ZrVBr6 in P-31m by r2SCAN+U+rVV10 -> maximum sphere-projected spin moment 2.47 Bohr magnetons
La4AlSn3 in Pmm2 by r²SCAN -> maximum sphere-projected spin moment 0.18 Bohr magnetons
Ti4Ta2Nb in P-1 by r²SCAN -> maximum sphere-projected spin moment 0.49 Bohr magnetons
Li2Cr3NbO8 in P6_3mc by r2SCAN+U -> maximum sphere-projected spin moment 2.40 Bohr magnetons, total energy of the lowest non-AM ordering minus that of the lowest AM ordering -1.9 meV per magnetic atom
TaMn2Pt3 in P4/mmm by r²SCAN -> maximum sphere-projected spin moment 4.05 Bohr magnetons
MnCu7Al4 in P-1 by r²SCAN -> maximum sphere-projected spin moment 3.58 Bohr magnetons
Sr2MgIrO6 in Fm-3m by r²SCAN -> maximum sphere-projected spin moment 1.11 Bohr magnetons
Zr5Mn4Ga in Pmmm by r²SCAN -> maximum sphere-projected spin moment 3.70 Bohr magnetons
TlCmS2 in R-3m by r2SCAN+rVV10 -> maximum sphere-projected spin moment 6.68 Bohr magnetons
strontium iron tungstate in P2_1/c by r2SCAN+U -> maximum sphere-projected spin moment 3.45 Bohr magnetons, total energy of the lowest non-AM ordering minus that of the lowest AM ordering -5.5 meV per magnetic atom [lab value: ordered moment = 3.86 μB (for Fe, 10 K, neutron powder diffraction)]
GdPdBi in F-43m by r2SCAN+rVV10 -> maximum sphere-projected spin moment 7.07 Bohr magnetons
Rb3La3PuSe8 in R-3m by r2SCAN+rVV10 -> maximum sphere-projected spin moment 4.19 Bohr magnetons
MgPd2F8 in C2/m by r²SCAN -> maximum sphere-projected spin moment 0.54 Bohr magnetons
Ti5MnIr6 in P2/m by r²SCAN -> maximum sphere-projected spin moment 3.89 Bohr magnetons
ZnNiTiO4 in P4_122 by r2SCAN+U -> maximum sphere-projected spin moment 1.68 Bohr magnetons, total energy of the lowest non-AM ordering minus that of the lowest AM ordering -5.4 meV per magnetic atom